Calculated properties

When rhombohedral ordered AlSb0.75As0.25 (space group R3m, no. 160) is calculated with GGA-PBE, the softest optical mode frequency at q = 0 (negative if unstable) is 44.27 cm^-1.
When Ni4Be2Al3 (space group I4/mmm) is calculated with GGA-PBE, the ρ is 5.60 g/cm3, the decomposition energy (negative if stable) is 28 meV/atom, the E_coh per atom is 4.61 eV per atom and the total density of states (TDOS) at E_F is 0.40 per eV per atom.
We ran GGA-PBEsol on hexagonal AgGa (space group P-6m2, no. 187) and found that its softest optical mode frequency at q = 0 (negative if unstable) is 84.14 cm^-1, its phonon-induced electrical resistivity parallel to the basal plane at 300 K is 9.924 μΩ cm, its phonon contribution to the c-axis resistivity at 300 K is 9.170 μΩ cm, its e-ph coupling constant is 0.514 and its electron mean free path λ (300 K) is 11.51 nm.
We ran r2SCAN+rVV10 on monoclinic TiMoO2(PO4)2 (space group C2/c, no. 15) and found that its mean atomic volume is 11 A^3/atom.
When rhombohedral Li2FeCrO4 (space group R-3m, no. 166) is calculated with r2SCAN+U, the calculated electronic band gap is 1.5 eV.
We ran r²SCAN on tetragonal La2Tl2V3O10 (space group I4/mmm, no. 139) and found that its maximum spin magnetic moment on a single atom is 0.990 μB.
When monoclinic VMn2B3 (space group C2/c, no. 15) is calculated with r²SCAN, the maximum magnetic moment on an individual atom is 2.32 μB, the net magnetization is 0.97 T, the magnitude of the spin polarisation of the Fermi-level density of states is 39 % and the energy by which FM order is favored over the best competing order is 12 meV per magnetic atom.
We ran a learned potential, on a structure that the potential relaxed and DFT didn't on orthorhombic Ba2MnS3 (space group C2221, no. 20) and found that its V_MLIP (MLIP-relaxed geometry, not DFT-relaxed) is 27.52 A^3/atom, its E_f (MLIP energy and geometry, not DFT-relaxed) is -2.005 eV per atom and its machine-learned force field energy above the hull of competing phases (MLFF-optimised geometry, not optimised by DFT) is 41 meV/atom. In the lab, Ba2MnS3 (Pnma) shows a volume of 27.66 Å³/atom (293 K, diffraction).
We ran GGA-PBE on NbWCN (space group P3m1) and found that its mean density of states in a window of roughly ±0.2 eV centred on E_F is 0.135 states/eV per atom.
We ran r²SCAN on orthorhombic Mn3Ru2RhSi3 (space group Amm2, no. 38) and found that its mean atomic volume is 14 A^3/atom.
When perovskite CsCdF3 is calculated with r2SCAN0, the calculated electronic band gap is 6.7 eV.
We ran HSE on tetragonal KAgF2 (space group I41/amd, no. 141) and found that its heat of formation is -1.9 eV per atom.
When monoclinic Ca3Mg2P8 (space group C2/m, no. 12) is calculated with r2SCAN+rVV10 (remark: without LO-TO splitting), the maximum zone-center phonon frequency (no LO-TO splitting) is 478 cm^-1.
When orthorhombic AgTiF5 (space group Imma, no. 74) is calculated with r²SCAN, the ρ is 3.45 g/cm3, the decomposition energy (negative if stable) is 49 meV/atom and the E_coh per atom is 4.62 eV per atom.
When NaBeN (space group Cmce) is calculated with HSE, the K_HSE06 is 80 GPa, the G_HSE06 is 36 GPa and the Young's modulus E from the HSE06 hybrid functional is 94 GPa.
We ran r²SCAN on orthorhombic Na3TiCl6 (space group Pmma, no. 51) and found that its heat of formation is -2.0 eV per atom.